formula & symmetry & case & experimental value & functional & remark & result \\
\hline
cubic Pt$_{4}$Cu$_{3}$YO$_{12}$ & No. 204 & - & - & r2SCAN meta-GGA & - & net magnetization 0.12 T; spin polarization P at the Fermi energy -65 % \\
triclinic LiC$_{5}$H$_{3}$O$_{2}$N$_{4}$·2H$_{2}$O & No. 1 & - & - & r2SCAN and r2SCAN+rVV10 & signs depend on the cell's orientation & electro-optic tensor element r$_{11}$ -1.43 pm/V; electro-optic tensor element r$_{43}$ -1.12 pm/V; electro-optic tensor element r$_{22}$ 1.11 pm/V; electro-optic tensor element r$_{62}$ -0.65 pm/V; electro-optic tensor element r$_{41}$ 0.65 pm/V; electro-optic tensor element r$_{32}$ -0.62 pm/V \\
monoclinic Tl$_{2}$SHCl & No. 11 & - & - & r2SCAN+rVV10 & - & H-site V$_{zz}$ 2.22 ×10²¹ V/m²; H-site field-gradient asymmetry parameter 0.01; H quadrupolar coupling magnitude 0.153 MHz; highest NQR transition frequency for H 0.115 MHz; S-site V$_{zz}$ 15.9 ×10²¹ V/m²; S-site field-gradient asymmetry parameter 0.03 \\
trigonal Pu$_{2}$TlBr$_{6}$ & No. 162 & - & - & r2SCAN+U & - & energy above the hull (EAH) 11 meV per atom; mass density 5.47 g/cm^3 \\
tetragonal Ca$_{2}$SiB$_{2}$O$_{7}$ & No. 113 & p-type conduction & - & HSE06 + SOC & The holes are so heavy that they may hop rather than move in bands, which the calculation assumes & largest ratio of power factor to scattering time at room temperature 17 ×10¹⁰ W/(m K² s); largest ratio of power factor to scattering time at 600 K 17 ×10¹⁰ W/(m K² s); largest ratio of power factor to scattering time at 900 K 18 ×10¹⁰ W/(m K² s) \\
orthorhombic Ir$_{2}$Rh$_{3}$Y$_{2}$B$_{4}$ & No. 69 & - & - & r2SCAN meta-GGA & - & E$_{f}$ -0.83 eV per atom \\
Mn8Co & I4/mmm & - & - & r2SCAN+rVV10 & - & highest magnetic moment on any atom 3.75 μ_B; net magnetization 0.00 T; Fermi-level spin polarization magnitude 0.00 % \\
Zn2CdTe3 & Cmc21 & - & - & Stillinger-Weber (force field) & - & lowest optical phonon frequency at Γ (imaginary shown as negative) 56.87 cm^-1 \\
cubic In$_{2}$O$_{3}$ & - & silicon-on-indium substitution next to a magnesium-on-indium substitution & - & PBE0 & the host may rearrange around Mg_In–Si_In(+2); the host may rearrange around Mg_In(+1) & binding energy of the complex (Mg$_{\mathrm{In}}$[+] + Si$_{\mathrm{In}}$[+] -> (Mg$_{\mathrm{In}}$-Si$_{\mathrm{In}}$)[2+], > 0 is attractive) 0.84 eV \\
orthorhombic CuPSe & No. 62 & - & - & r2SCAN meta-GGA & - & computed energy band gap 0.00 eV \\
chalcopyrite AlAgSe$_{2}$ & - & uniaxially strained by -1% along [001] & unstrained AlAgSe2 (I-42d): band gap = 2.55 eV & HSE06 hybrid DFT & - & computed energy band gap 2.33 eV \\
tetragonal LaMg$_{2}$Si$_{2}$ & No. 123 & - & - & SCAN+rVV10 & - & E$_{f}$ -0.52 eV per atom \\
hexagonal ordered YTe$_{0.5}$Se$_{0.5}$ & No. 194 & - & - & r2SCAN+rVV10 & - & plasma frequency 2.45 eV; √⟨v_F²⟩ 4.76 ×10⁵ m/s; product of resistivity and mean free path 42.5 ×10⁻¹⁶ Ω m²; smallest principal plasma frequency 1.77 eV; maximum plasma energy ħω_p 2.73 eV; ρ$_{0λ}$ along the best axis 35.8 ×10⁻¹⁶ Ω m² \\
monoclinic Ba$_{2}$Sc$_{2}$B$_{4}$O$_{11}$ & No. 15 & barium-site vacancy & - & DD-RSH-CAM & - & acceptor level (0/−) above E$_{v}$ 1.66 eV; acceptor level (0/−) below E$_{c}$ 5.99 eV; double acceptor level (−/2−) above E$_{v}$ 2.41 eV; double acceptor level (−/2−) below E$_{c}$ 5.24 eV \\
Mg$_2$AuCu & Fm$\bar{3}$m & - & - & r2SCAN+SOC & - & computed energy band gap 0.00 eV \\
TiF4 & C2/c & - & - & r2SCAN+rVV10 & - & electron m* (∥ c) 10 m₀ \\
monoclinic Sn$_{3}$SrSe$_{4}$ & No. 6 & (111) face & - & r2SCAN+rVV10 & - & γ$_{surf}$ 0.45 J/m² \\
rhombohedral AlGdH$_{6}$ & No. 166 & lattice fixed to that of PrAlH$_{6}$ & - & HSE06+BSE & doubtful & binding energy of the lowest Q = 0 exciton 0.382 eV; E$_{X}$ (lowest bright state) 3.218 eV; RI at 589 nm (incl. excitons) 2.756 \\
WSeS & P-3m1 & electrons & - & r2SCAN + SOC & The undoped crystal's own electrons and holes change the coefficient by 10 μV/K or more up to 10¹⁸ per cm³ at 900 K, and the second set's often at heavier doping and lower temperature too. Those values hang on the gap, and on giving electrons and holes the same relaxation time. r2SCAN usually makes a gap too narrow. HSE06 gives these bands a gap of 1.33 eV & Seebeck coefficient (1e+18 cm⁻³ doping, 600 K) -671 uV/K; Seebeck coefficient (1e+19 cm⁻³ doping, 600 K) -474 uV/K; Seebeck coefficient (1e+20 cm⁻³ doping, 600 K) -280 uV/K; Seebeck coefficient (1e+21 cm⁻³ doping, 600 K) -119 uV/K \\
monoclinic TiCs$_{3}$Cl$_{6}$ & No. 15 & (100) face, top layer a half layer of TiCl$_{2}$, then Cl & - & r2SCAN+U+rVV10 & - & onset of empty surface states below the bulk CB edge 0.83 eV; isotropic surface stress f (tensile positive) -0.1 N/m \\
tetragonal Ag$_{2}$Sr$_{2}$TeSF$_{2}$ & No. 99 & - & - & r2SCAN meta-GGA & - & highest electromechanical coupling k² in the thickness-shear mode 0.1 %; maximum effective transverse piezoelectric coefficient e$_{31}$,f 0.03 C m⁻²; maximum piezoelectric energy-harvesting figure of merit (FOM) 0.01 GPa \\
tetragonal Al$_{8}$Pd$_{4}$Y & No. 139 & - & - & r2SCAN meta-GGA & - & CIELAB lightness 77; redness (a*) 4; CIE b* 1; C* 4 \\
tetragonal TaRbCs$_{2}$Po$_{4}$ & No. 121 & - & - & r2SCAN+rVV10 & - & electron effective mass 0.91 m₀ \\
LaAg4Al8 & I4/mmm & - & - & r2SCAN meta-GGA & - & stiffness matrix element C$_{11}$ 165 GPa; stiffness matrix element C$_{12}$ 60.7 GPa; stiffness matrix element C$_{13}$ 59.7 GPa; stiffness matrix element C$_{33}$ 155 GPa; stiffness matrix element C$_{44}$ 45.1 GPa; stiffness matrix element C$_{66}$ 53.0 GPa \\